DFT results

According to PBEsol, Hf$_2$MoWO$_{10}$ (Pm) (+0.5% (001) biaxial strain) has a theoretical smallest direct gap of 1.192 eV.
According to HSE12s, the (100) ZrNbGa surface (I4/mmm) (thickness t = 5.7 Å) has a density of states within about 0.2 eV of the Fermi level of 0.962 states/eV per atom.
According to r2SCAN, TlGe3TaO9 (P-6c2) (at 300 K) has a lattice thermal conductivity (a) of 0.75 W/(m K) and a lattice thermal conductivity (b) of 0.75 W/(m K).
When YN (Fm-3m) is measured, the volume is 14.50 Å³/atom (diffraction). At the vdW-DF2 level, rock-salt YN (Fm-3m) shows a volume of 15.5 Å³/atom.